tetragonal In3Ga2Al2Sb7 (I-4m2) | HISS | lowest optical phonon frequency at Γ (imaginary shown as negative) 35.14 cm^-1
orthorhombic vanadium metal (Pmma) | DFT-r2SCAN | average Bader volume per V atom 13.4 Å3
ScTi2Sn (Cmcm), (010) surface | DFT-r2SCAN | surface energy per unit area 0.85 J/m²
monoclinic Ca3Au3Ga8 (C2/m) | DFT-r2SCAN | Au–Ga nearest-neighbor distance 2.59 Å | minimum Ga–Ga interatomic distance 2.63 Å | Ca–Ga nearest-neighbor distance 3.07 Å | Ca–Au nearest-neighbor distance 3.16 Å
Na2MnGeSe4 (I-4) | r²SCAN+rVV10 shifted to the HSE06 gap | long-wavelength index of refraction 2.28 | ε_∞ 5.20 | refractive index at a wavelength of 589 nm 2.46 | static electronic birefringence 0.112 | birefringence at a wavelength of 589 nm 0.114 | photon energy hν at the 1 per micron onset of direct absorption 2.49 eV
tetragonal Ti3MoC4 (I4/mmm) | DFT-r2SCAN | compression modulus 290 GPa
Sr2GeO4 (Fddd) | DFT-r2SCAN | E(VB) − E(VB−1) 0.00 eV
monoclinic Er2Cr2C3 (C2/m) | DFT-r2SCAN | elastic shear modulus 82.8 GPa | Young's modulus E 212 GPa | Poisson ratio 0.28 | theoretical density 8.59 g/cm³ | bulk modulus (K) 161 GPa | A^U 0.56
GdSBr (P21/c) | r²SCAN+rVV10 | hull distance 0.0 meV atom⁻¹ | cohesive energy of the solid 5.23 eV/atom | theoretical density 5.68 g/cm³ [lab value: density = 5.62 g/cm³ (monoclinic, X-ray density)]
4H-germanium (P6_3/mmc), (11-20) in-plane biaxial strain of +1.2% | HSE12s | mean atomic volume 23.3 Å³ per atom [lab value: unstrained Ge (Fd-3m): volume = 22.63 Å³/atom (diffraction)]
trigonal KYCdBr6 (P-31c) | r²SCAN+rVV10 shifted to the HSE06 gap | RI at 589 nm (polarization ⊥ c) 1.86 | refractive index for 589 nm light polarised parallel to the c-axis 1.83
orthorhombic HfGa2 (Imma) | DFT-r2SCAN | calculated energy gap 0.00 eV